Computed values

formula & symmetry & system & observed & theory & remark & result \\
\hline
Si$_{5}$O$_{4}$N$_{4}$ & Pca2$_{1}$, orthorhombic & - & - & HSE & - & theoretical band-gap energy 6.53 eV \\
InSn$_{2}$Sb$_{3}$ & I4/mmm, tetragonal & - & - & r2SCAN+rVV10 & - & theoretical SOC-corrected band gap 0.00 eV \\
HfRuCuSi2 & I-4m2 & - & - & GGA-PBEsol & without LO-TO splitting & top zone-centre optical mode 532 cm-1 \\
La$_{5}$PdAu$_{2}$ & Pbam, orthorhombic & - & - & r²SCAN & - & atomic volume 30.3 Å^3/atom \\
Sr2Pt2Si & C2/c & - & - & r²SCAN & - & colour parameter L* 78; a* 1; b* 4; CIELAB chroma C* 4 \\
Ti$_{2}$CoIr$_{2}$CuIn$_{2}$ & P$\bar{4}$m2, tetragonal & - & - & r²SCAN & - & magnitude of e²qQ/h at the Co site 1.46 MHz; highest Co NQR frequency 0.314 MHz; main component V$_{zz}$ of the EFG tensor at Cu -0.16 ×10²¹ V/m²; η$_{Q}$(Cu) 0.00; magnitude of e²qQ/h at the Cu site 0.849 MHz; highest Cu NQR frequency 0.425 MHz \\
AgSb$_{5}$ & Cmmm, orthorhombic & - & - & r2SCAN+rVV10 & - & Fermi-level DOS projected onto Ag 4d orbitals (per eV per Ag atom) 0.051; Fermi-level DOS projected onto Sb 5s orbitals (per eV per Sb atom) 0.049; Fermi-level DOS projected onto Sb 5p orbitals (per eV per Sb atom) 0.35 \\
C6H14Cl4N2Pd & P-1 & - & - & r2SCAN+rVV10 & - & average Bader volume of N 8.6 Å3; average Bader volume of H 5.0 Å3; average Bader volume of Pd 18.7 Å3; average Bader volume of C 8.0 Å3; average Bader volume of Cl 29.9 Å3 \\
PaHTe$_{2}$ & R3m, rhombohedral & - & - & HSE & - & theoretical smallest direct gap 1.84 eV; theoretical SOC-corrected band gap 1.33 eV; theoretical SOC-corrected minimum direct gap 1.65 eV \\
Ba$_{2}$VS$_{3}$F$_{2}$ & Pnma, orthorhombic & - & - & r²SCAN & - & convex hull distance ΔE$_{hull}$ 0.0 meV per atom; cohesive energy 5.04 eV atom⁻¹; density ρ 4.14 g/cm^3 \\
TiF$_{2}$ & R3m, rhombohedral & - & - & rVV10 & - & lowest ω$_{opt}$(Γ) (< 0 if imaginary) 293.1 cm-1 \\
BaCu(SeO$_{3}$)$_{2}$ & C2/c, monoclinic & (201) face, terminated by half a plane of Ba over SeO, from the bulk band edges & - & HSE & - & surface ionization potential (IP) 6.52 eV \\
Cr/InP (110) & - & - & Cr on InP: Schottky barrier for electrons = 0.45 eV (300 K, n-type, highest reported value) & r2SCAN with HSE06 band edges & this method failed a lab check: a barrier's change between two contacts on one III–V crystal; this method failed a lab check: a barrier's change between two nitrides or other such compounds on Si or Ge & E$_{c}$ − E$_{F}$ at the interface 0.387 eV; E$_{F}$ − E$_{v}$ at the interface 0.949 eV \\
HfZr4Se10 & C2/m & neutral Se interstitial, 30-atom cell & - & HSE06+D3(BJ) & - & theoretical largest eigenvalue gap in the neighborhood of the Fermi level 0.830 eV; theoretical occupied-unoccupied gap 0.830 eV \\
NaMoO$_{3}$F & P2$_{1}$/m, monoclinic & - & - & r²SCAN & - & atomic volume 13.4 Å^3/atom \\
Pt9AgSn2 & P4/mmm & - & - & r²SCAN & - & average Bader volume of Pt 17.0 Å3; average Bader volume of Ag 13.6 Å3; average Bader volume of Sn 13.3 Å3 \\
ZrPdTe$_{4}$ & P$\bar{3}$m1, trigonal & neutral tellurium-on-zirconium antisite (TeZr), 24-atom cell & - & rMGGAC & - & density of states N(E) averaged over approximately E$_{F}$ ± 0.4 eV 0.355 states/eV per atom \\
YbCd & Pm$\bar{3}$m, cubic & - & - & r²SCAN & - & one-dimensional rms displacement of Yb atoms at 298 K 0.106 Å; one-dimensional rms displacement of Cd atoms at 298 K 0.123 Å \\
delafossite CuCrO$_{2}$ & - & - & formation enthalpy = -670.8 kJ/mol, or -1.738 eV/atom (delafossite 3R, powder, 298 K, third-law analysis of literature emf data with measured heat capacity) & vdW-DF3-opt2 & - & heat of formation -1.58 eV atom⁻¹ \\
SrPb$_{2}$Se$_{3}$ & Immm, orthorhombic & - & - & LDA & - & atomic volume 28.0 Å^3/atom \\
SbN$_{9}$ & R$\bar{3}$, rhombohedral & at 8 GPa & - & ωB97X & - & theoretical direct gap E$_{g}$,dir 7.092 eV \\
Sr2TeS & P4/mmm & - & - & r2SCAN+rVV10 & - & average Bader charge of Sr 1.50 e; average Bader charge of Te -1.45 e; average Bader charge of S -1.55 e \\
fcc Al & - & - & C44 = 28 GPa (fcc), Poisson's ratio = 0.355 (298 K), longitudinal speed of sound = 6400 m/s (298 K), transverse speed of sound = 3111 m/s (293 K), Debye temperature = 394 K (moderate-temperature value) & r²SCAN & - & elastic stiffness c44 45.60 GPa; Hill-averaged Poisson ratio 0.306; polycrystalline longitudinal sound velocity 7.256 km/s; S-wave velocity of the polycrystalline material 3.838 km/s; Θ$_{D}$ (elastic) 508.2 K \\
YScO3 & Ibca & Y on Sc's site, site 8c at 0.46 0 0.25 & - & r2SCAN with HSE06 band edges & further charges may be stable & E(-/0) - E$_{VBM}$ 5.18 eV; E$_{CBM}$ - E(-/0) 0.44 eV \\
KNaMnBr4 & P21/m & - & - & r2SCAN+U+rVV10 shifted to the HSE06 gap & - & refractive index at 589 nm for light polarized along b 1.75; index of refraction at 589 nm for light polarized 7° from the c-axis 1.76; refractive index n for 589 nm light polarised nearly normal to the b–c plane 1.77 \\
NiRh$_{6}$Ga & C2/m, monoclinic & - & - & r²SCAN & metallic, and in good metals electrons carry most of the heat & K/μ 2.23; compressional wave velocity 5.86 km/s; shear-wave speed c$_{s}$ 3.10 km/s; average speed of sound 3.47 km/s; Debye temperature 434 K; lower limit of lattice thermal conductivity 1.2 W/m-K \\
Ba6Pt2AuN & R3 & - & - & r²SCAN & - & stiffness coefficient c$_{11}$ 43.1 GPa; stiffness coefficient c$_{12}$ 23.6 GPa; stiffness coefficient c$_{13}$ 21.2 GPa; stiffness coefficient c$_{33}$ 47.0 GPa; stiffness coefficient c$_{44}$ 11.5 GPa; stiffness coefficient c$_{14}$ -1.0 GPa \\
MnAl$_{2}$WO$_{8}$ & Cmmm, orthorhombic & - & - & r2SCAN+U & - & rate of change of the band gap with pressure 7.4 meV/GPa; theoretical bandgap volume deformation potential α$_{V}$ -1.61 eV; theoretical dE_g^dir/d ln V -1.61 eV; logarithmic volume derivative of the magnetic moment 0.42; K 218 GPa \\
Ag$_{2}$SnCdCl$_{6}$ & R3, rhombohedral & - & - & LDA & without LO-TO splitting & top zone-centre optical mode 265 cm-1 \\
RbO$_{3}$ & P2$_{1}$/c, monoclinic & (010) face, terminated by O over O and Rb$_{2}$O$_{2}$, from the bulk band edges & - & r²SCAN & - & surface EA 3.65 eV \\
C$_{12}$H$_{12}$BiCl$_{3}$N$_{2}$ & P$\bar{1}$, triclinic & - & - & r2SCAN+rVV10 & - & electron density-of-states effective mass 2.3 m₀; N$_{C}$ (300 K) 8.7e+19 per cm³; CB1–CB2 separation 0.00 eV; effective mass of a hole (m*$_{h}$) 5.0 m₀; valence-band density-of-states effective mass 5.0 m₀; N$_{V}$ (300 K) 2.8e+20 per cm³ \\
SiO$_{2}$ & P2$_{1}$/c, monoclinic & - & - & r²SCAN & doubtful & hole effective mass m$_{h}$* harmonically averaged over directions 2.948 m₀ \\